compound  symmetry  system  method  remark  result  experimental value
Ag3At2Cl  Imm2  -  r²SCAN+rVV10  -  Ag–Cl nearest-neighbor distance 2.60 Å; Ag–At nearest-neighbor distance 2.94 Å  -
Cu1 Ni2 Te3  #11  -  r²SCAN+rVV10  -  bulk interlayer spacing 6.73 Å; shortest interatomic distance between layers 3.84 Å  -
Ni4 Sb1 Te7 V4  #6  double counting: fixed, bands: pbesol, kelvin: 600  PBEsol+DMFT at 600 K with a fixed double counting, paramagnetic  -  band gap of the paramagnetic state from DMFT 0.0 eV; DMFT mass enhancement 1.70; γ$_{DMFT}$ per f.u. 56.7 mJ/(mol K²); max. long-lived local moment m$_z$ (DMFT, PM phase) 0.95 μ_B; largest DMFT instantaneous on-site magnetic moment (z component) 2.17 μ_B  -
orthorhombic Ag$_8$SiS$_6$  -  -  r²SCAN+rVV10  it relaxed far from the starting structure  a 14.986 Å; b lattice parameter 7.384 Å; lattice parameter c 10.478 Å  a = 15.024, b = 7.428, c = 10.533 Å (diffraction, on the paper's own axes)
Y3Sb2Te  Immm  -  r²SCAN+rVV10  -  shear modulus G 41.2 GPa; elastic modulus 102 GPa; Poisson coefficient 0.24; density 6.01 g cm⁻³; inverse volume compressibility 66.7 GPa; universal anisotropy index A^U 1.3  -
BaTe  P63/mmc  Sb on Te's site  r²SCAN+rVV10 with HSE06 band edges  -  transition level ε(+1/0) measured from the VBM 0.33 eV; transition level ε(+1/0) measured down from the CBM 1.68 eV; transition level ε(0/-1) measured from the VBM 0.85 eV; transition level ε(0/-1) measured down from the CBM 1.16 eV  -
Al1 Cr8 Ta3  #156  -  r2SCAN  -  closest Cr–Cr contact distance 2.36 Å; Ta–Cr nearest-neighbor distance 2.80 Å; Cr–Al nearest-neighbor distance 2.83 Å  -
Ge5SnS5Te  P3m1  -  PBEsol  -  lowest optical phonon frequency at Γ (imaginary shown as negative) 12.14 1/cm  -
Hg1 O6 Zn5  #12  -  r²SCAN+D3(BJ)-ATM  -  calculated electronic band gap 0.22 eV  -
F2 Li6 Mn2 O5  #1  -  r²SCAN+U  -  magnetization M 0.00 μB per atom  -
AgAlTe$_2$ (103)/RuAs$_2$ (001) junction  -  -  r²SCAN+rVV10  -  ideal work of separation (W$_{sep}$) 1.18 J m-2; shortest interatomic distance across the interface 2.39 Å; interfacial dipole 0.46 eV  -
Au3 Bi2 Pd4  #12  -  r2SCAN  -  electronic density of states N(E$_F$) with SO coupling 0.41 per eV per atom  -